At the r2SCAN meta-GGA level, CuPd7Sb2 [I4/mmm, #139] shows a calculated band gap of 0.0 eV.
At the HSE06 hybrid DFT level, Si2Te3 [P-31m, #162] shows a calculated band gap of 0.0 eV. In experiments on Si2Te3 (P-31c), the band gap is 2.2 eV.
At the HSE06 hybrid DFT level, C15 Co2Nb (ε_biax = +1% in the (001) plane) shows a calculated band gap of 0.0 eV. When unstrained Co2Nb (MgCu2 type, Fd-3m) is measured, the band gap is 0 eV (a metal, no gap).
According to r2SCAN+U, CoO3Sr [C2221, #20] has a calculated band gap of 1.1 eV.
According to an optimally tuned hybrid with spin-orbit coupling, Ba2SrTe3 [Immm, #71] has a calculated band gap of 2.8 eV.
At the r2SCAN meta-GGA level, In2Sc3P3N2 [C2/m] shows a calculated band gap of 0.0 eV.
According to HSE06 hybrid DFT, AgAl2CuTe4 [I-42m, #121] has a calculated band gap of 1.5 eV.
At the HSE06 hybrid DFT level, AlCs2F6In [Fm-3m, #225] shows a calculated band gap of 5.6 eV.
At the HSE06 hybrid DFT level, Cs2EuF5 [C2/m, #12] shows a calculated band gap of 5.1 eV.
At the HSE06 hybrid DFT level, NiPt5 [P4/mmm] shows a calculated band gap of 0.0 eV.
According to HSE12s, AgBPt [P-3m1, #164] has a calculated band gap of 0.0 eV.
At the r2SCAN+rVV10 level, AsC2SeSn4 [P-6m2, #187] shows a calculated band gap of 0.0 eV.
According to GW (G0W0 from r2SCAN), Ga2Te3 [Imm2] has a calculated band gap of 1.2 eV. Measurements on Ga2Te3 (F-43m) find a band gap of 1.1 eV (298 K).
At the r2SCAN meta-GGA level, AgBaS2ScTe [Cmcm, #63] shows a calculated band gap of 0.7 eV.
According to r2SCAN+rVV10, C7H13IO5 [C2, #5] has a calculated band gap of 4.1 eV.
At the HSE06 hybrid DFT level, C7H8N2O4S [P-1, #2] shows a calculated band gap of 3.1 eV.
At the HSE06 hybrid DFT level, H2O4Te [P21/c, #14] shows a calculated band gap of 4.0 eV.
At the HSE03 level, As2PSc6Se3 [C2/m, #12] (+2.4% axial strain in the [100] direction) shows a calculated band gap of 0.0 eV.
At the r2SCAN+D3(BJ) level, HfSSe [P3m1] shows a calculated band gap of 0.3 eV.
According to HSE06 hybrid DFT, CsGdH8N4 [Cc, #9] has a calculated band gap of 4.0 eV.
According to HSE12s, GeMn2Si3 [Amm2, #38] has a calculated band gap of 0.0 eV.
According to G0W0 with spin-orbit coupling, Cd3BeS4 [I-42m] has a calculated band gap of 3.0 eV.
At the HISS level, a freestanding sheet of BSe (2L, parallel, top-layer Se over bottom-layer B) shows a calculated band gap of 3.7 eV.
At the HSE06 hybrid DFT level, Cu2Zn2SSe3 [Cmmm] shows a calculated band gap of 0.0 eV.
At the r2SCAN meta-GGA level, InMo2N3 [P63/mmc, #194] shows a calculated band gap of 0.0 eV.
At the r2SCAN meta-GGA level, ScTiIrGa [P4mm] shows a calculated band gap of 0.0 eV.
According to HSE06 hybrid DFT, alpha-S3Tb2 (remark: 4f levels left out) has a calculated band gap of 1.3 eV.
At the evGW@r2SCAN level, MgZn3O2S2 [Pmm2] shows a calculated band gap of 2.9 eV.
According to HSE06 hybrid DFT, Ba5Bi2O2 [P4/mmm, #123] has a calculated band gap of 0.7 eV.
At the HSE06 hybrid DFT level, CuO3Si [Pnma, #62] shows a calculated band gap of 3.9 eV. Experimentally, CuO3Si (dehydrated dioptase, R-3) has a band gap of 3.52 eV (powder, 300 K, UV-VIS reflectance).
According to HSE06 hybrid DFT, Br4OU [I4/m, #87] has a calculated band gap of 2.2 eV.
According to r2SCAN meta-GGA, MgTe2Zn [P-4m2, #115] has a calculated band gap of 2.1 eV.